Computed values

DFT-r2SCAN run on Y2AgGa3 (space group P3m1) finished: shear modulus = 51 GPa, Young's modulus = 126 GPa
DFT-PBEsol run on Al3Co (space group P4/mmm, tetragonal) finished: elastic constant C13 = 68.76 GPa, elastic constant C33 = 156.9 GPa, elastic constant C44 = 11.10 GPa, Poisson's ratio (Hill average) = 0.364
r2SCAN+D4 run on (NO2)BrF6 (nitryl hexafluorobromate) (space group P1, triclinic) finished: formation energy = -0.81 eV/atom
r2SCAN+rVV10 run on Nb2O3Br4 (space group C2, monoclinic) finished: holes' distance to the next band at their edge = 0.07 eV, electrons' least distance to the next band, among the states near their edge = 0.15 eV, holes' least distance to the next band, among the states near their edge = 0.04 eV, electron mass in the lightest direction within the layers = 4.57 mₑ, ratio of the heaviest to the lightest electron mass within the layers = 3.9
DFT-HSE06 run on InMnAsSe (space group R3m, rhombohedral) finished: theoretical band gap = 1.41 eV
DFT-r2SCAN run on BePdLi (space group P4mm, tetragonal) finished: density = 5.05 g/cm³, cohesive energy = 3.51 eV/atom, states at Fermi level = 0.32 per eV per atom
DFT-PBE run on In2AgKSe4 (space group I-4, tetragonal) (remark: doubtful) finished: static dielectric constant = 11.4
DFT-r2SCAN run on BPS4 (boron thiophosphate) (space group I222, orthorhombic) finished: density = 1.98 g/cm³, cohesive energy = 3.93 eV/atom [experimental value: density 1.98 g/cm³ (α, orthorhombic, experimental, not X-ray)]
r2SCAN+U run on LaFeO3 (lanthanum ferrite) (space group R-3, rhombohedral) finished: largest atomic moment = 3.98 μB, magnetisation = 0.00 T, lead of parallel spins over the best other order = -22.3 meV per magnetic atom [experimental value: LaFeO3 (Pnma): ordered moment 4 μB (for Fe, 290 K, neutron powder diffraction); LaFeO3 (orthoferrite (perovskite), Pnma): saturation magnetisation 0.00829 T (298 K, weak net moment of canted antiferromagnet)]
DFT-HSE06 run on TlAlSBr2 (space group P21) finished: theoretical least direct gap = 4.06 eV
DFT-PBE run on ε-hafnium dihydride (space group I4/mmm, tetragonal), biaxially strained by +1.6% in the (001) plane finished: density of states within about 0.2 eV of the Fermi level = 0.148 states/eV per atom
DFT-PBE run on ordered EuBr0.5Cl1.5 (space group Pmn2_1, orthorhombic) finished: theoretical least direct gap = 0.99 eV
DFT-r2SCAN run on Mn3Na2Cl8 (space group C2/m, monoclinic) finished: density = 2.58 g/cm³, energy above competing phases = 43 meV/atom, cohesive energy = 3.43 eV/atom
DFT-HSE06 run on ZnAlSbTe (space group Pmn21) finished: theoretical least direct gap = 2.22 eV
G₀W₀@r2SCAN (with r2SCAN's spin-orbit coupling added) run on Bi2YLi3S6 (space group P-3m1, trigonal) finished: theoretical least direct gap by G0W0 with spin-orbit coupling = 1.69 eV, theoretical excess of the least direct gap over the band gap by G0W0 with spin-orbit coupling = 0.02 eV
DFT-r2SCAN run on MnFeO3 (space group I4/m) finished: largest atomic moment = 3.40 μB, magnetisation = 0.19 T, size of the spin polarisation at Fermi level = 100 %, lead of parallel spins over the best other order = -113.8 meV per magnetic atom
DFT-r2SCAN run on Bi3CsO5 (space group R3m, rhombohedral) finished: magnetic moment = 0.00 μB/atom
DFT-r2SCAN run on Ni4GeP (space group Pmc2_1, orthorhombic) finished: density = 8.17 g/cm³, energy above competing phases = 49 meV/atom, cohesive energy = 4.68 eV/atom, states at Fermi level = 0.58 per eV per atom
PET-OMAD-S (machine-learned potential) run on RhPt3 (space group Pm-3m) finished: shear modulus (Hill average) = 85.06 GPa, Young's modulus (Hill average) = 231.1 GPa, highest zone-centre vibration of the computed cell = 213.1 cm⁻¹, energy of mixing from Pt and Rh in the Fm-3m structure = -16.82 meV/atom, Poisson's ratio (Hill average) = 0.358, longitudinal speed of sound in a polycrystal = 4.438 km/s [experimental value: RhPt3 (alloy, Fm-3m): Young's modulus 201.3 GPa (compiled from Darling)]
EAM (force field) run on bcc niobium, biaxially strained by +1.5% in the (001) plane finished: energy relative to the unstrained cell = 5.179 meV/atom, mean in-plane stress, positive in tension = 2.890 GPa
r2SCAN+rVV10 run on TlCsF2 (space group R-3m, rhombohedral) finished: volume = 23.5 Å³/atom
DFT-r2SCAN run on Hf2RbN3 (space group I4/mmm, tetragonal) finished: electronic permittivity by r2SCAN = 6.27
DFT-PBEsol run on KNaSn2O3 (space group P1) finished: depth of the polar well = 6.6 meV per atom, barrier to reversing the polarisation = 6.6 meV per atom
DFT-r2SCAN run on BaSb3 (space group C2/m, monoclinic) finished: theoretical band gap = 0.00 eV
DFT-r2SCAN run on Ce3Si (space group Pm-3m) finished: bulk modulus = 49 GPa
DFT-PBE run on WRhCo2 (space group P4/mmm) finished: magnetic moment = 0.17 μB/atom
DFT-r2SCAN run on Cu2BaS2 (space group P-3m1, trigonal) finished: electronic permittivity = 8.32
r2SCAN+rVV10 run on TiIn2Br6 (space group P4/mnc, tetragonal) finished: magnetic moment = 0.00 μB/atom
DFT-PBEsol run on Na2Zn (space group I4/mcm) finished: resistivity times mean free path, ρλ (in the basal plane) = 23.06 10⁻¹⁶ Ω m², resistivity times mean free path, ρλ (along c) = 8.886 10⁻¹⁶ Ω m², Poisson's ratio (Hill average) = 0.263, longitudinal speed of sound in a polycrystal = 3.598 km/s, transverse speed of sound in a polycrystal = 2.039 km/s, elastic Debye temperature = 228.5 K
a learned potential, on slabs that it relaxed and DFT didn't run on Zn (zinc) (space group P-3m1, trigonal), face: (0 0 1) finished: mean surface energy of the equilibrium shape, from slabs that a learned potential relaxed and DFT didn't = 0.73 J/m², share of the equilibrium shape on its main form of face, from slabs that a learned potential relaxed and DFT didn't = 38 %, flatness of the equilibrium shape, from slabs that a learned potential relaxed and DFT didn't = 1.44, elongation of the equilibrium shape, from slabs that a learned potential relaxed and DFT didn't = 1, sphericity of the equilibrium shape, from slabs that a learned potential relaxed and DFT didn't = 0.86, share of the equilibrium shape on {001}, from slabs that a learned potential relaxed and DFT didn't = 38 %
r2SCAN+rVV10 run on HgIn2Se2 (space group P-3m1) finished: formation energy = -0.48 eV/atom
DFT-PBEsol run on wurtzite zinc sulfide finished: theoretical smallest direct gap = 2.155 eV [experimental value: band gap 3.91 eV (2H, 2 K, gap at Gamma)]